Simulation summary

## Y2Ir4InSn3 (#115)
r2SCAN meta-GGA results
ΔE_hull: 116 meV per atom
cohesive energy: 5.45 eV/atom
total density of states (TDOS) at E_F: 0.62 per eV per atom
γ_band: 14.6 mJ/(mol K²)
ρ: 11.24 g cm⁻³
SOC-corrected formation energy: -0.543 eV/atom

## Sc2MgZn16 (#160)
r2SCAN meta-GGA results
ΔE_hull: 14 meV per atom
cohesive energy: 1.96 eV/atom
total density of states (TDOS) at E_F: 0.25 per eV per atom
γ_band: 11.2 mJ/(mol K²)
ρ: 6.68 g cm⁻³

## YZrB4 (#191)
r2SCAN meta-GGA results
ΔE_hull: 0.0 meV per atom
cohesive energy: 6.61 eV/atom
total density of states (TDOS) at E_F: 0.23 per eV per atom
γ_band: 3.18 mJ/(mol K²)
ρ: 5.55 g cm⁻³

## Pt5Au3 (Cmmm)
r2SCAN meta-GGA results
ΔE_hull: 67 meV per atom
cohesive energy: 4.77 eV/atom
total density of states (TDOS) at E_F: 0.88 per eV per atom
γ_band: 16.64 mJ/(mol K²)
ρ: 20.24 g cm⁻³
SOC-corrected formation energy: 0.057 eV/atom

## Ti2RhIr (Fm-3m)
r2SCAN meta-GGA results
ΔE_hull: 52 meV per atom
cohesive energy: 6.33 eV/atom
total density of states (TDOS) at E_F: 0.90 per eV per atom
γ_band: 8.48 mJ/(mol K²)
ρ: 10.92 g cm⁻³
SOC-corrected formation energy: -0.842 eV/atom

## PdInSn (#69)
r2SCAN meta-GGA results
ΔE_hull: 70 meV per atom
cohesive energy: 3.62 eV/atom
total density of states (TDOS) at E_F: 0.38 per eV per atom
γ_band: 2.64 mJ/(mol K²)
ρ: 9.15 g cm⁻³
SOC-corrected formation energy: -0.364 eV/atom

## NiPt3 (#65)
r2SCAN meta-GGA results
ΔE_hull: 10 meV per atom
cohesive energy: 5.51 eV/atom
total density of states (TDOS) at E_F: 0.88 per eV per atom
γ_band: 8.24 mJ/(mol K²)
ρ: 18.54 g cm⁻³
SOC-corrected formation energy: -0.081 eV/atom

## Hf3ZrPt12 (#123)
r2SCAN meta-GGA results
ΔE_hull: 7 meV per atom
cohesive energy: 6.94 eV/atom
total density of states (TDOS) at E_F: 0.05 per eV per atom
γ_band: 1.9 mJ/(mol K²)
ρ: 19.1 g cm⁻³
SOC-corrected formation energy: -1.109 eV/atom

## Ni3Si (#139)
r2SCAN meta-GGA results
ΔE_hull: 47 meV per atom
cohesive energy: 5.05 eV/atom
total density of states (TDOS) at E_F: 0.50 per eV per atom
γ_band: 4.72 mJ/(mol K²)
ρ: 8.12 g cm⁻³
lab value: Ni3Si (Pm-3m): density 7.91 g/cm³ (X-ray)

## LaIr2Sn2 (#11)
r2SCAN meta-GGA results
ΔE_hull: 19 meV per atom
cohesive energy: 5.60 eV/atom
total density of states (TDOS) at E_F: 0.64 per eV per atom
γ_band: 7.50 mJ/(mol K²)
ρ: 11.35 g cm⁻³
SOC-corrected formation energy: -0.650 eV/atom

## U3Rh3Sb4 (#220)
r2SCAN meta-GGA results
ΔE_hull: 0.0 meV per atom
cohesive energy: 5.02 eV/atom
total density of states (TDOS) at E_F: 1.02 per eV per atom
γ_band: 24.0 mJ/(mol K²)
ρ: 11.08 g cm⁻³
SOC-corrected formation energy: -0.741 eV/atom

## Nd5Ru19P12 (#189)
r2SCAN meta-GGA results
ΔE_hull: 0.0 meV per atom
total density of states (TDOS) at E_F: 0.45 per eV per atom
γ_band: 37.8 mJ/(mol K²)
ρ: 9.16 g cm⁻³

## Ac2Ir5B4 (Fmmm)
r2SCAN meta-GGA results
ΔE_hull: 2 meV per atom
cohesive energy: 6.85 eV/atom
total density of states (TDOS) at E_F: 0.22 per eV per atom
γ_band: 5.7 mJ/(mol K²)
ρ: 14.64 g cm⁻³
SOC-corrected formation energy: -0.705 eV/atom

## Ba8IrPtAu2 (P2/m)
r2SCAN meta-GGA results
ΔE_hull: 0.0 meV per atom
cohesive energy: 3.54 eV/atom
total density of states (TDOS) at E_F: 0.46 per eV per atom
γ_band: 13.1 mJ/(mol K²)
ρ: 5.71 g cm⁻³
SOC-corrected formation energy: -0.512 eV/atom

## ZrAuGa (#194)
r2SCAN meta-GGA results
ΔE_hull: 50 meV per atom
cohesive energy: 4.61 eV/atom
total density of states (TDOS) at E_F: 0.60 per eV per atom
γ_band: 4.23 mJ/(mol K²)
ρ: 10.86 g cm⁻³
SOC-corrected formation energy: -0.660 eV/atom

## Ti3Zn4Ga2 (C2/m)
r2SCAN meta-GGA results
ΔE_hull: 34 meV per atom
cohesive energy: 3.19 eV/atom
total density of states (TDOS) at E_F: 0.47 per eV per atom
γ_band: 9.99 mJ/(mol K²)
ρ: 6.70 g cm⁻³

## RhIr2Pt (Pmm2)
r2SCAN meta-GGA results
ΔE_hull: 26 meV per atom
cohesive energy: 6.34 eV/atom
total density of states (TDOS) at E_F: 0.99 per eV per atom
γ_band: 9.32 mJ/(mol K²)
ρ: 19.77 g cm⁻³
SOC-corrected formation energy: -0.005 eV/atom

## Mg4RhIrSn2 (#187)
r2SCAN meta-GGA results
ΔE_hull: 0.0 meV per atom
cohesive energy: 3.71 eV/atom
total density of states (TDOS) at E_F: 0.35 per eV per atom
γ_band: 6.56 mJ/(mol K²)
ρ: 6.82 g cm⁻³
SOC-corrected formation energy: -0.459 eV/atom

## Sr6MgAl (#139)
r2SCAN meta-GGA results
ΔE_hull: 48 meV per atom
cohesive energy: 2.05 eV/atom
total density of states (TDOS) at E_F: 0.74 per eV per atom
γ_band: 14.00 mJ/(mol K²)
ρ: 2.68 g cm⁻³

## Cu2Al (#139)
r2SCAN meta-GGA results
ΔE_hull: 12 meV per atom
cohesive energy: 4.01 eV/atom
total density of states (TDOS) at E_F: 0.22 per eV per atom
γ_band: 1.53 mJ/(mol K²)
ρ: 6.93 g cm⁻³

## Ca3Ni4Zn4 (#217)
r2SCAN meta-GGA results
ΔE_hull: 0.0 meV per atom
cohesive energy: 3.06 eV/atom
total density of states (TDOS) at E_F: 0.74 per eV per atom
γ_band: 19.1 mJ/(mol K²)
ρ: 5.20 g cm⁻³

## Mg3Ga8 (#12)
r2SCAN meta-GGA results
ΔE_hull: 86 meV per atom
cohesive energy: 2.58 eV/atom
total density of states (TDOS) at E_F: 0.33 per eV per atom
γ_band: 8.6 mJ/(mol K²)
ρ: 5.20 g cm⁻³

## SrMgRh (#62)
r2SCAN meta-GGA results
ΔE_hull: 33 meV per atom
cohesive energy: 3.29 eV/atom
total density of states (TDOS) at E_F: 0.44 per eV per atom
γ_band: 3.09 mJ/(mol K²)
ρ: 5.10 g cm⁻³

## CaMg6In2 (#123)
r2SCAN meta-GGA results
ΔE_hull: 37 meV per atom
cohesive energy: 2.07 eV/atom
total density of states (TDOS) at E_F: 0.43 per eV per atom
γ_band: 9.09 mJ/(mol K²)
ρ: 3.08 g cm⁻³

## Os (#194)
r2SCAN meta-GGA results
ΔE_hull: 0.0 meV per atom
cohesive energy: 8.12 eV/atom
total density of states (TDOS) at E_F: 0.58 per eV per atom
γ_band: 1.37 mJ/(mol K²)
ρ: 22.54 g cm⁻³
lab value: cohesive energy 187 kcal/mol (hcp, heat of sublimation), Sommerfeld coefficient 2.35 mJ/(mol K²) (hcp), density 22.4 g/cm³ (hcp, 298 K)

## La2YMgC (#123)
r2SCAN meta-GGA results
ΔE_hull: 70 meV per atom
cohesive energy: 4.43 eV/atom
total density of states (TDOS) at E_F: 0.87 per eV per atom
γ_band: 10.25 mJ/(mol K²)
ρ: 4.73 g cm⁻³

## TmMgIn (#189)
r2SCAN meta-GGA results
ΔE_hull: 0.0 meV per atom
total density of states (TDOS) at E_F: 0.13 per eV per atom
γ_band: 0.90 mJ/(mol K²)
ρ: 6.96 g cm⁻³

## La2Pd4CuP3 (#115)
r2SCAN meta-GGA results
ΔE_hull: 86 meV per atom
cohesive energy: 4.82 eV/atom
total density of states (TDOS) at E_F: 0.36 per eV per atom
γ_band: 8.4 mJ/(mol K²)
ρ: 7.99 g cm⁻³

## La2Au3Sn (#25)
r2SCAN meta-GGA results
ΔE_hull: 17 meV per atom
cohesive energy: 4.47 eV/atom
total density of states (TDOS) at E_F: 0.55 per eV per atom
γ_band: 7.86 mJ/(mol K²)
ρ: 10.86 g cm⁻³
SOC-corrected formation energy: -0.923 eV/atom

## MgIrP (#189)
r2SCAN meta-GGA results
ΔE_hull: 20 meV per atom
cohesive energy: 4.77 eV/atom
total density of states (TDOS) at E_F: 0.18 per eV per atom
γ_band: 1.29 mJ/(mol K²)
ρ: 9.40 g cm⁻³
SOC-corrected formation energy: -0.683 eV/atom

## Yb5Pb3 (#193)
r2SCAN meta-GGA results
ΔE_hull: 0.0 meV per atom
cohesive energy: 2.97 eV/atom
total density of states (TDOS) at E_F: 2.32 per eV per atom
γ_band: 43.68 mJ/(mol K²)
ρ: 9.89 g cm⁻³
SOC-corrected formation energy: -0.691 eV/atom
lab value: formation enthalpy -462 kJ/mol (298 K, Knudsen effusion mass spectrometry)

## Hf4CuGa (#124)
r2SCAN meta-GGA results
ΔE_hull: 45 meV per atom
cohesive energy: 5.63 eV/atom
total density of states (TDOS) at E_F: 1.06 per eV per atom
γ_band: 14.94 mJ/(mol K²)
ρ: 12.3 g cm⁻³
SOC-corrected formation energy: -0.268 eV/atom